LaTiAg₆ (Pm, No. 6) by r²SCAN -> mean atomic volume 19.9 Å³/atom
Sr3Pd2Sb4 (C2/m) by r2SCAN+rVV10 -> C11 79.4 GPa, C12 39.2 GPa, C13 38.0 GPa, C22 131 GPa, C23 42.3 GPa, C33 87.8 GPa
CuAlP2Se6 (R3) by r2SCAN+rVV10 -> u_rms of Cu along c at 298 K 0.253 angstrom, r.m.s. amplitude of thermal vibration of Cu transverse to the c-axis at T = 298 K 0.107 angstrom, u_rms of Al along c at 298 K 0.142 angstrom, r.m.s. amplitude of thermal vibration of Al transverse to the c-axis at T = 298 K 0.102 angstrom, u_rms of P along c at 298 K 0.132 angstrom, r.m.s. amplitude of thermal vibration of P transverse to the c-axis at T = 298 K 0.087 angstrom
W3NbS2Se4Te2 (P3m1) by r2SCAN+D3(BJ) -> mean atomic volume 21.3 Å³/atom
Sr4BiPI2 (P2/m) by r2SCAN+rVV10 shifted to the HSE06 gap -> theoretical onset energy in excess of the band gap E_g 0.26 eV, energy at which direct absorption first reaches 10 per micrometre 2.47 eV, direct contribution to the absorption coefficient at 589 nm 4.3 per μm, ideal solar cell efficiency for a 0.5 μm thick absorber with direct absorption only 25.5 %
Ac2O3 (P-3m1) by r²SCAN -> Ac-projected mean phonon frequency 106 1/cm, O-projected mean phonon frequency 315 1/cm
Zr₂VCrGe₂ (Immm, No. 71) by DFT-LDA -> magnetic moment 0.00 μB/atom
Nb₂InC MAX phase by phonons alone in r2SCAN, at 300 K -> electron MFP at room temperature from r²SCAN 6.6 nm
HfFeCo (Imma, No. 74) by r²SCAN -> nearest-neighbour Fe–Fe distance 2.44 angstrom, shortest Fe–Co distance 2.45 angstrom, shortest Hf–Fe distance 2.83 angstrom
Sc₂InAlN₄ (P2/m, No. 10) by GGA-PBEsol -> G_Hill 129.6 GPa, isotropic Young's modulus in the Voigt–Reuss–Hill (VRH) scheme 323.2 GPa, Poisson's ratio from the Hill-averaged bulk and shear moduli 0.246, isotropic aggregate V_P 8.378 km/s, polycrystalline transverse sound velocity 4.860 km/s
K₂ZnH₄ (I4/mmm, No. 139) by GGA-PBEsol -> lowest optical phonon frequency at Γ (imaginary shown as negative) 82.47 1/cm, mean clamped-ion dielectric constant 4.729, n_avg (long-wavelength limit, mean over directions) 2.175, birefringence Δn (n_e − n_o) -0.185
ZrRh₂ (Pnma, No. 62), (100)-oriented surface, t_film = 8.3 Å by GGA-PBEsol -> work function 4.03 eV
ordered Mg₀.₂₅Hg₀.₇₅Te (P4̄3m, No. 215), interstitial H by r2SCAN+rVV10 with HSE06 band edges -> (+/0) thermodynamic transition level above the valence band edge 0.76 eV, donor ionization energy (+/0) 0.00 eV
P-phase Cu₂MoS₄, conduction electrons by r2SCAN + SOC (remark: The undoped crystal's own electrons and holes change the coefficient by 10 μV/K or more up to 10¹⁸ per cm³ at 900 K, and the second set's often at heavier doping and lower temperature too. Those values hang on the gap, and on giving electrons and holes the same relaxation time. r2SCAN usually makes a gap too narrow. HSE06 gives these bands a gap of 1.82 eV) -> 300 K Seebeck coefficient when doped to 1e+18 carriers per cubic centimeter -594 μV/K, 300 K Seebeck coefficient when doped to 1e+19 carriers per cubic centimeter -397 μV/K, 300 K Seebeck coefficient when doped to 1e+20 carriers per cubic centimeter -211 μV/K, 300 K Seebeck coefficient when doped to 1e+21 carriers per cubic centimeter -88 μV/K
CuHgSCl (Pbam) by HSE -> theoretical band-gap energy 1.77 eV [measured: CuHgSCl (orthorhombic): band gap 1.52 eV (298 K)]
Ba₃Sr₂CaTe₆ (C2/m, No. 12) by HSE06 + SOC -> Seebeck coefficient S of the undoped material at 900 K -305 μV/K
SrPrCo₄P₄ (P4/mmm, No. 123) by r²SCAN (remark: 4f levels left out) -> theoretical band-gap energy 0.00 eV
NdCr₄Al₈ (I4/mmm, No. 139), (110)-oriented surface, terminated by a half-occupied layer of Cr over 2 Al by r²SCAN -> isotropic surface stress f (tensile positive) 1.1 N/m
Y₂HfAs₃ (P3̄m1, No. 164) by r²SCAN -> mean atomic volume 22.7 Å³/atom
KBe₂MoF₈ (R3̄, No. 148) by r2SCAN+U -> Mo magnetic moment 1.78 μ_B
Ag₂TaNbO₆ (R3, No. 146) by HSE -> static dielectric constant ε_0 68.9 [measured: AgTa0.5Nb0.5O3 (alloy, Pbcm): static permittivity 410 (295 K, microwave dielectric measurement)]
BaNbP₂O₈ (P3̄m1, No. 164) by PBEsol+DMFT -> highest long-lived on-site d-electron moment in the paramagnetic (PM) phase 0.880 μ_B, largest instantaneous d-shell magnetic moment 1.487 μ_B
Rb₂Ba₆Sb₅HO (I4/mcm, No. 140) by r2SCAN+rVV10 shifted to the HSE06 gap -> n_⊥c (λ = 589 nm) 3.38, index of refraction for c-polarized light (589 nm) 2.93
TlMnInCl₄ (P2₁/m, No. 11) by r2SCAN+U+rVV10 -> mean Bader charge on thallium atoms 0.76 e, mean Bader charge on manganese atoms 1.37 e, mean Bader charge on indium atoms 0.82 e, mean Bader charge on chlorine atoms -0.74 e
InSiS3 (P-31m), at 300 K by r2SCAN+rVV10 -> grain-interior phonon thermal conductivity parallel to a at 100 nm grain size 3.7 W/(m K), lattice thermal conductivity along the b axis within a single 100 nm grain 3.7 W/(m K), phonon thermal conductivity in the c direction inside one 100 nm grain 0.95 W/(m K)
Cs₄KLiGa₂F₁₂ (R3̄m, No. 166), mobile holes (h⁺) by HSE06 + SOC (remark: The holes are so heavy that they may hop rather than move in bands, which the calculation assumes) -> 600 K Seebeck coefficient when doped to 1e+18 carriers per cubic centimeter 866 μV/K, 600 K Seebeck coefficient when doped to 1e+19 carriers per cubic centimeter 668 μV/K, 600 K Seebeck coefficient when doped to 1e+20 carriers per cubic centimeter 470 μV/K, 600 K Seebeck coefficient when doped to 1e+21 carriers per cubic centimeter 271 μV/K
ScPd₆Sn (P4/mmm, No. 123), (201)-oriented surface by RPBE -> E_ads of OH (RPBE) -0.61 eV
In₅Cl₉ (R3̄c, No. 167) by r2SCAN+rVV10 -> mean Bader charge on indium atoms 1.20 e, mean Bader charge on chlorine atoms -0.67 e
Mg₆ZrO₈ (Fm3̄m, No. 225), substitutional Cl impurity at the O site, at (0.24, 0, 0) on a 24e lattice site by HSE (remark: further charges may be stable; The perfect crystal gains by a distortion that a defect or a carrier set off in another calculation, so it is probably unstable at 0 K, and these numbers are for the undistorted form) -> (+/0) thermodynamic transition level above the valence band edge 5.52 eV, donor ionization energy (+/0) 0.70 eV
LaSc2O4 (Cmcm) by r²SCAN -> electrical resistivity of a square nanowire 8 nm wide at room temperature (r2SCAN) 36.3 μΩ cm
LiF(100) (Fm3̄m) on La₂Si₂O₇(001) (P2₁/c) by r2SCAN+rVV10 with HSE06 band edges -> barrier height for holes going from LiF to La₂Si₂O₇ -2.94 eV, barrier height for electrons going from La₂Si₂O₇ to LiF 1.96 eV
4H-SiC (P6₃mc, No. 186) by r²SCAN -> calculated density 3.22 g cm⁻³, energy relative to competing phases -299 meV atom⁻¹, cohesive energy 6.44 eV atom⁻¹ [measured: density 3.21 g/cm³ (4H); SiC (phase not stated): cohesive energy 6.34 eV per atom]